Computed values

compound  space group  system  functional  remark  result  experiment
La3O3TeI  P4/nmm  -  r²SCAN+rVV10  -  bulk modulus 47 GPa  -
ordered LiCd₀.₇₅Zn₀.₂₅P  Pmn2₁, orthorhombic  -  r2SCAN  -  density 4.30 g/cm³; energy above competing phases 69 meV/atom; cohesive energy 2.57 eV/atom  -
aragonite-type lanthanum borate  -  -  r2SCAN  -  volume 12.4 Å³/atom  volume = 12.52 Å³/atom (diffraction)
CaSn₂Ge₂  P-3m1, trigonal  -  PBEsol  without LO-TO splitting  highest zone-center phonon frequency 163 cm-1  -
crystal of germanium grown at 900 °C with gallium impurities at a density of 10^19.55 cm⁻³  -  -  VASP (PBEsol)  in holes, at the solubility limit  log10 of the doping limit per cm³ 20.96  -
MoVC₂  P-3m1, trigonal  -  PBEsol  without LO-TO splitting  highest zone-center phonon frequency 691 cm-1  -
tungsten oxydichloride  C2/m, monoclinic  -  r²SCAN+rVV10  -  width of the clear window above the lowest plasmon 1.04 eV; width of the hyperbolic range of photon energy 1.26 eV; chroma C* 26; lightness L* 67; redness a* -7; yellowness b* 25  -
NaCu₂AlP₂  Ibam, orthorhombic  -  HSE06  -  calculated least direct gap 2.17 eV  -
B2 RuAl  Pm-3m  +4.5% shear strain between [110] and [001]  PET-OMat-S (machine-learned potential)  without LO-TO splitting  highest zone-center phonon frequency 338 cm-1  -
cesium nitrate  R3m, rhombohedral  -  r²SCAN+rVV10  -  calculated least direct gap 3.75 eV  -
stishovite (silica)  -  (1 0 0) surface plane, d_slab = 8.5 Å  PET-MAD-S 1.6 (machine-learned potential)  -  surface energy 1.28 J/m2  SiO2 (amorphous): mean surface energy = 0.26 J/m² (siloxane (Si-O-Si) surface)
SrZn₂P₂  P-3m1, trigonal  -  HSE06@PBE  -  calculated band gap 1.51 eV  optical gap = 1.7 eV (an indirect gap, at an unstated temperature, from a diffuse-reflectance Tauc plot, on a powder)
C15 CaNi₂  -  -  vdW-DF-C09  -  density of states within about 0.2 eV of the Fermi level 0.896 states/eV per atom  -
KNiCrF₆  F-43m, cubic  -  r²SCAN+U  -  largest atomic moment 2.44 μB; magnetisation 0.48 T; lead of parallel spins over the best other order 12.6 meV per magnetic atom  -
Cs2SeCl6  Fm-3m  -  PBEsol  -  mean electron effective mass 0.62 m_e  -
α-magnesium  -  -  MEAM (force field)  without LO-TO splitting  highest zone-center phonon frequency 248 cm-1  highest zone-centre phonon = 7.23 THz (hcp, 290 K, Γ3+ mode, from force-constant fit to measured phonon data)
BiSbSeTe₂  P2/m, monoclinic  nanosheet, 2-layer-thick film  PBE+D3(BJ)  -  cleavage energy 0.44 J/m2  -
CuIn₅Te₈  C2, monoclinic  -  r²SCAN+rVV10  -  volume 34.0 Å³/atom  -
LaIr3B2  P6/mmm  -  r2SCAN  -  density 14.69 g/cm³; cohesive energy 6.99 eV/atom; states at Fermi level 0.32 per eV per atom  -
NaYTe2  R-3m  -  HSE06  -  calculated least direct gap 2.98 eV  -
YB2C2  Pbcn  -  r2SCAN  -  formation energy -0.41 eV/atom  -
Y2HgS4  Fd-3m  -  HSE06  -  band gap by HSE06 1.25 eV  -
Ru₂Ir  P-3m1, trigonal  -  PBE  -  density of states within about 0.2 eV of the Fermi level 0.948 states/eV per atom; mean Fermi velocity 5.714 10⁵ m/s  -
Y4Ge2C  I4/mmm  -  r2SCAN  -  volume 23.8 Å³/atom  -